Within Boltzmann equation in the hybrid HSE06, CdGeP2 chalcopyrite is found to have a relative weight of the Wigner coherence term in κ_lat at 300 K (BTE with the HSE06 hybrid functional) of 0.81 %, a ratio of largest to smallest principal lattice thermal conductivity at 300 K from the phonon Boltzmann equation at the HSE06 level of 1.00, a lowest principal lattice thermal conductivity (LTC) at 300 K from an HSE06 phonon BTE calculation of 15.59 W/m·K, a phonon ⟨Γ/ω⟩ at 300 K (HSE06, BTE) of 0.65 %, a direction-averaged lattice thermal conductivity κ_lat at 300 K from the HSE06 phonon BTE of 15.59 W/m·K and an average lattice thermal conductivity at 300 K for a grain size of 20 nm (HSE06) of 2.3 W/m·K. Measurements on it find a thermal conductivity of 11 W/(m K) (300 K).